When Pd14PtCu (Amm2) is calculated with DFT (r2SCAN), the energy above hull is 20 meV/atom, the cohesive energy is 4.19 eV/atom, the states at Fermi level is 1.19 per eV per atom, the unenhanced Sommerfeld coefficient is 45.0 mJ/(mol K²), the density is 12.25 g/cm³ and the formation energy with spin-orbit coupling is -0.007 eV/atom. We ran r²SCAN+rVV10 on Sn3Se3S (Cmcm) and found that its energy above hull is 109 meV/atom, its cohesive energy is 3.45 eV/atom, its states at Fermi level is 0.43 per eV per atom, its unenhanced Sommerfeld coefficient is 7.07 mJ/(mol K²), its density is 5.59 g/cm³ and its formation energy with spin-orbit coupling is -0.363 eV/atom. We ran PBEsol+DMFT on Hf4Co2Cu (R-3m) (uniaxial [0001] strain of -2.4%) and found that its electronic heat capacity coefficient γ is 19.383 mJ/(mol K²). We ran PBEsol+DMFT on VGaO2 (R-3m) and found that its electronic heat capacity coefficient γ is 12.528 mJ/(mol K²). We ran DFT (r2SCAN) on La2Co4Ge3As (P4mm) and found that its energy above hull is 60 meV/atom, its cohesive energy is 4.72 eV/atom, its states at Fermi level is 0.60 per eV per atom, its unenhanced Sommerfeld coefficient is 14.0 mJ/(mol K²) and its density is 7.78 g/cm³. When Ir6ZnGa5 (Immm) is calculated with r²SCAN, harmonic, at constant volume, the harmonic heat capacity at 298 K by r2SCAN is 284 J/(mol K). We ran PBEsol+DMFT on BaSrFe2C6 (Fm-3m) (with the lattice vectors of BaSrFe2O6) and found that its electronic heat capacity coefficient γ is 41.78 mJ/(mol K²). When melt-quenched amorphous germanium-silicon-antimony-selenium (29 at.% Ge, 13 at.% Si, 19 at.% Sb and 39 at.% Se) is calculated with r²SCAN+rVV10 (remark: a learned potential made the glass), the vibrational entropy at 300 K is 4.59 k_B per atom and the zero-point energy is 30.7 meV/atom. We ran r²SCAN+rVV10 on Ba3Au4As4 (C2/m) and found that its energy above hull is 57 meV/atom, its cohesive energy is 3.94 eV/atom, its states at Fermi level is 0.15 per eV per atom, its unenhanced Sommerfeld coefficient is 4.0 mJ/(mol K²), its density is 8.94 g/cm³ and its formation energy with spin-orbit coupling is -0.835 eV/atom. We ran DFT (r2SCAN) on MgTi2Ir5B2 (P4/mbm) and found that its energy above hull is 76 meV/atom, its cohesive energy is 6.63 eV/atom, its states at Fermi level is 0.17 per eV per atom, its unenhanced Sommerfeld coefficient is 3.9 mJ/(mol K²), its density is 14.14 g/cm³ and its formation energy with spin-orbit coupling is -0.706 eV/atom. We ran r²SCAN, quasi-harmonic to first order, at constant pressure, with the electrons' part, if any on Ru2Rh (Cmcm) and found that its heat capacity at constant pressure at 300 K by r2SCAN is 72.3 J/(mol K). When BaPt(AsO4)2 (P-3) is calculated with DFT (r2SCAN), the isochoric heat capacity (50 K) is 48 J/(mol K), the isochoric heat capacity (100 K) is 104 J/(mol K), the isochoric heat capacity (200 K) is 176 J/(mol K), the isochoric heat capacity (298 K) is 218 J/(mol K), the isochoric heat capacity (600 K) is 271 J/(mol K) and the isochoric heat capacity (1000 K) is 288 J/(mol K). When ScNbC2 (R-3m) is calculated with r²SCAN, quasi-harmonic to first order, at constant pressure, with the electrons' part, if any, the heat capacity at constant pressure at 300 K by r2SCAN is 74.0 J/(mol K). We ran DFT (r2SCAN) on Nb2Pd9Cu (P4/mmm) and found that its energy above hull is 5 meV/atom, its cohesive energy is 4.82 eV/atom, its states at Fermi level is 0.30 per eV per atom, its unenhanced Sommerfeld coefficient is 8.4 mJ/(mol K²) and its density is 11.17 g/cm³. When V3Al2C2N3 (R3m) ((10-10) biaxial strain, ε = -3%) is calculated with PBEsol+DMFT, the electronic heat capacity coefficient γ is 12.99 mJ/(mol K²). We ran harmonic phonons (r²SCAN+U, with PBEsol+U's Born charges) on Ba7CaNb4V4O24 (Cm) (element: Ca) and found that its ratio of the lowest phonon gap's upper edge to its lower (1 if there is no gap) by r2SCAN+U is 1.09, its zero-point energy by r2SCAN+U is 58.7 meV per atom, its vibrational entropy at 298 K by r2SCAN+U is 876 J/(mol K), its harmonic heat capacity at 298 K by r2SCAN+U is 804 J/(mol K), its mean frequency of Ca's vibrations by r2SCAN+U is 86 cm⁻¹ and its mean force constant of Ca by r2SCAN+U is 36 N/m. When LaMgAu4Zn2 (R-3m) is calculated with DFT (r2SCAN), the energy above hull is 60 meV/atom, the cohesive energy is 3.34 eV/atom, the states at Fermi level is 0.40 per eV per atom, the unenhanced Sommerfeld coefficient is 7.52 mJ/(mol K²), the density is 11.5 g/cm³ and the formation energy with spin-orbit coupling is -0.566 eV/atom. We ran PBEsol+DMFT on a (110) film of TiV2 (thickness t ≈ 9 Å) and found that its electronic heat capacity coefficient γ is 12.870 mJ/(mol K²). When melt-quenched amorphous Hf37O40.9N22 is calculated with r²SCAN+rVV10 (remark: a learned potential made the glass), the vibrational entropy at 300 K is 2.50 k_B per atom and the zero-point energy is 67.3 meV/atom. We ran DFT (r2SCAN) on La8IrAg2 (C2/m) and found that its energy above hull is 49 meV/atom, its cohesive energy is 4.28 eV/atom, its states at Fermi level is 0.96 per eV per atom, its unenhanced Sommerfeld coefficient is 24.9 mJ/(mol K²), its density is 7.40 g/cm³ and its formation energy with spin-orbit coupling is -0.251 eV/atom. When CuNi3Pd2Te8 (R3m) is calculated with DFT (r2SCAN), the energy above hull is 12 meV/atom, the cohesive energy is 3.40 eV/atom, the states at Fermi level is 0.56 per eV per atom, the unenhanced Sommerfeld coefficient is 18.6 mJ/(mol K²), the density is 7.46 g/cm³ and the formation energy with spin-orbit coupling is -0.237 eV/atom. We ran DFT (r2SCAN) on Zr2Nb4In3C3 (C2/c) and found that its energy above hull is 0.0 meV/atom, its cohesive energy is 6.24 eV/atom, its states at Fermi level is 0.34 per eV per atom, its unenhanced Sommerfeld coefficient is 9.6 mJ/(mol K²) and its density is 7.83 g/cm³. We ran PBEsol+DMFT on the MgTi4O8(001) surface (F-43m) (t_film = 4.2 Å) and found that its electronic heat capacity coefficient γ is 28.44 mJ/(mol K²). We ran PBEsol+DMFT on SrMoO3 (Imma) (+2.25% shear strain between [100] and [001]) and found that its electronic heat capacity coefficient γ is 6.730 mJ/(mol K²). Measurements on SrMoO3 (Imma) find a Sommerfeld coefficient of 7.9 mJ/(mol K²) (roughly, from the heat capacity, on single crystals).